composition, source, value [kJ/mol]
"ZrSiO4 (I41/amd, powder, 298 K): Enthalpy of formation at 298 K from the binary oxides (monoclinic dioxide plus quartz), per formula unit, with all Zr replaced by Hf; negative is exothermic, and ZrSiO4 gives -24.0 kJ/mol in the same study, so full substitution makes it about 1 kJ/mol more exothermic", experimental, -25